Computed values

DFT-LDA predicts that ScTiP₂ (space group R3̄m) has a V/N of 16.0 Å3/atom.

HSE gives Ag₂CdGeTe₄ (space group I4̄2m) a κL along the highest-κL direction (BTE, HSE06, 300 K) of 1.44 W/mK and a HSE06 isotope effect P = κ_pure/κ_nat − 1 on the lattice thermal conductivity at 300 K of 0.91 %.

r²SCAN predicts that Pr₃Cu₄Sn₄ (space group Immm) has a Drude plasma energy ħΩ_p of 2.95 eV, an rms electron group velocity at EF of 6.06 ×10⁵ m/s, a ρλ of 35.8 ×10⁻¹⁶ Ω m², a minimum unscreened plasma frequency of 2.42 eV, a maximum plasma frequency of 3.62 eV and a ρ × λ (best axis) of 24.7 ×10⁻¹⁶ Ω m².

PET-OMat-S (machine-learned potential) predicts that LiCd₂InSe₄ (space group I4̄2m) (+3% (001) biaxial strain) has an E_strained − E_unstrained of 6.003 meV atom⁻¹ and a direction-averaged in-plane stress σip (positive for tension) of 1.067 GPa.

r²SCAN predicts that Ca2YbRuO6 (space group P21/c) has a ∂Eg/∂p of 7.0 meV/GPa, a calculated dE_g/d ln V of -1.10 eV, a calculated slope of the minimum direct gap vs. ln(V/V0) of -1.11 eV, a logarithmic volume derivative of the magnetic moment of 0.06 and a bulk modulus of 157 GPa.

r²SCAN predicts that the Ca₆NbO₈(100) surface (space group Fm3̄m) (terminated by O over Ca₄O₂, from the bulk band edges) has a surface electron affinity χ of 2.01 eV.

r²SCAN predicts that Sr₅Pt₂Zn₅ (space group C2/m) has a free-carrier plasma energy without interband screening of 3.35 eV, a lowest of the three principal unscreened plasma energies of 2.98 eV, a lowest volume plasmon energy Ep of 8.07 eV, a quasi-static Q_LSPR (−ε1/ε2) at 633 nm of 0.81, an αs (opaque sample) of 36 % and a light transmittance τv of a 10 nm layer of 46 %.

PBE+D3 gives TiOCl (space group Pmmn) a C33 of 30.3 GPa, a C44 of 16.4 GPa and a C66 of 45.4 GPa.

r2SCAN+rVV10 with HSE06 band edges gives the tetragonal Ag₄SiO₄ (101)/hexagonal MgTe (101̄0) interface a valence-band offset (Ag₄SiO₄ minus MgTe) of -0.16 eV and a conduction-band offset (Ag₄SiO₄ minus MgTe) of -1.48 eV.

r2SCAN+rVV10 predicts that Cd4Te2SeS (space group I-42m) has a phonon cutoff frequency of 270 cm⁻¹, a highest LO phonon frequency at Γ of 270 cm⁻¹, an average phonon wavenumber of 123 cm⁻¹, a first-moment Debye temperature of 236 K, a largest gap in the phonon spectrum of 69 cm⁻¹ and a zero-point vibrational energy (ZPVE) of 22.9 meV atom⁻¹.

r²SCAN predicts that antiperovskite Sm₃InN has an elastic tensor component C11 of 178 GPa, an elastic tensor component C12 of 40.7 GPa and an elastic tensor component C44 of 58.2 GPa.

r²SCAN predicts that Zr₄C₂SbSe (space group P6̄m2) has a phonon energy at which the cumulative resistivity at 77 K reaches 50% of its total of 13 meV.

r²SCAN gives K4CuAgSbBi (space group Cm) (+1% uniaxial strain along [001]) a V/N of 34.3 Å3/atom.

r²SCAN predicts that ordered Mg₂IrGe₀.₅Si₀.₅ (space group P6̄m2) has an intraband plasma frequency Ωp of 5.1 eV, a square root of the mean-square Fermi velocity of 0.90 ×10⁶ m/s, an ω_log of 18 meV, a ħω̄_2 of 25 meV, a λ⟨(ħω)²⟩ of 150 meV² and a phonon energy at 50% of the integrated e-ph coupling strength λ of 16 meV.

r²SCAN gives La₂Pd₄Zn₃Sn (space group P4̄m2) a La 5d contribution to N(EF) in states per eV per La atom of 1.04, a La 4f contribution to N(EF) in states per eV per La atom of 0.10, a Pd 4d contribution to N(EF) in states per eV per Pd atom of 0.21, a Zn 3d contribution to N(EF) in states per eV per Zn atom of 0.010, a Sn 5s contribution to N(EF) in states per eV per Sn atom of 0.019 and a Sn 5p contribution to N(EF) in states per eV per Sn atom of 0.70.

HSE06+SOC predicts that n-type carriers in Be₄TeO₇ (space group F4̄3m) has a thermoelectric power at 900 K and a carrier density of 1e+18 cm⁻³ of -496 uV/K, a thermoelectric power at 900 K and a carrier density of 1e+19 cm⁻³ of -301 uV/K and a thermoelectric power at 900 K and a carrier density of 1e+20 cm⁻³ of -127 uV/K.

r²SCAN gives LuRh₃B₂ (space group P6/mmm) an imaginary dielectric function ε2 (interband only) at 3 eV of 13 and an imaginary dielectric function ε2 (interband only) at 5 eV of 8.5.

r²SCAN predicts that BaHgO₂ (space group R3̄m) (evaluated at temperature T = 600 K) has a κ_lat of 3.3 W/mK, an isotope-pure lattice thermal conductivity (LTC) of 3.3 W/mK, a κL at 100 nm grain size of 2.4 W/mK, a lattice contribution to the thermal diffusivity of 2.0 mm²/s, a volumetric heat capacity at constant volume of 1.67 MJ/(m³ K) and an anharmonic phonon line width in % of frequency (heat-capacity-weighted average) of 7.7.

r²SCAN predicts that Pd₃GaO₆ (space group Cmmm) has a density of electronic states at εF of 0.32 per eV per atom.

r2SCAN+rVV10 and r2SCAN gives 3R-ZrCl2 (space group R3m) an elastic tensor component C11 of 145 GPa, an elastic tensor component C12 of 27.8 GPa, an elastic tensor component C13 of 11.5 GPa, an elastic tensor component C33 of 38.8 GPa, an elastic tensor component C44 of 8.8 GPa and an elastic tensor component C14 of 2.2 GPa.

r²SCAN gives CuInZrTe₂S (space group Cmcm) a B/G of 1.53, a longitudinal sound velocity vL of 3.35 km/s, a shear wave velocity of 1.98 km/s, a vm of 2.19 km/s, a Debye temperature of 223 K and a κph,min of 0.48 W/mK.

r²SCAN predicts that Sr2AgIn8 (space group P4/mmm) has a Drude plasma energy ħΩ_p of 5.51 eV, an rms electron group velocity at EF of 8.24 ×10⁵ m/s, a ρλ of 14.2 ×10⁻¹⁶ Ω m², a minimum unscreened plasma frequency of 4.67 eV, a maximum plasma frequency of 5.89 eV and a ρ × λ (best axis) of 13.0 ×10⁻¹⁶ Ω m².

r²SCAN gives Pd₆Ag₃Sb (space group C2/m) a net spin moment of 0.00 Bohr magnetons per atom.

r²SCAN predicts that Ni₃AgCuIn₃ (space group Pmm2) has a formation energy of 0.06 eV/atom.

r2SCAN+rVV10 predicts that cubic TaIr₃ (110) on a rhombohedral LaAlO₃ (101̄4) substrate has a minimum atom–atom distance between film and substrate of 1.93 Å and an interfacial dipole energy of 0.250 eV.

r2SCAN with HSE06 band edges gives Os/InGaP₂ (110) (remark: this method failed a lab check: a barrier's change between two contacts on one III–V crystal; this method failed a lab check: a barrier's change between two nitrides or other such compounds on Si or Ge) a Schottky barrier to the conduction band of 0.44 eV and a Schottky barrier to the valence band of 1.30 eV.

HSE predicts that BiO2 (space group Pnna) has a calculated direct gap Eg^dir of 2.25 eV, a calculated band gap including spin-orbit coupling of 2.17 eV and a calculated direct band gap with SOC of 2.21 eV. In the lab, BiO2 (C2/c) shows an optical gap of 2.0 eV (at an unstated temperature) and a band gap of 2.0 eV (powder).

r2SCAN+rVV10 predicts that K₄HBrCl₂ (space group P2/m) has a closest K–H contact distance of 3.03 Å, a closest K–Cl contact distance of 3.07 Å and a closest K–Br contact distance of 3.17 Å.

HSE gives K₃CdB₅O₁₀ (space group P2₁/c) (remark: it relaxed far from the starting structure) a calculated direct gap Eg^dir of 5.49 eV.

r²SCAN gives La₂NiAgC (space group P4/mmm) a density of electronic states at εF of 0.82 per eV per atom.

r2SCAN+U gives calcite-type CrBO₃ an electron density-of-states effective mass of 3.2 m_0, an effective density of states for electrons at T = 300 K of 1.4e+20 cm^-3, a splitting between the lowest CB and the next like-spin CB of 0.35 eV, an energy separation to the opposite-spin conduction band minimum of 0.66 eV, a valence-band hole effective mass of 2.4 m_0 and a hole DOS mass mdh of 4.9 m_0.

r²SCAN gives Sr₂Cu₃Ga₄Al (space group P4̄m2) a rigidity modulus of 37.5 GPa, a modulus of elasticity in tension of 95.5 GPa, a negative ratio of transverse to axial strain of 0.27, a theoretical density of 5.82 g/cm³, a bulk modulus of 69.7 GPa and an AU of 0.54.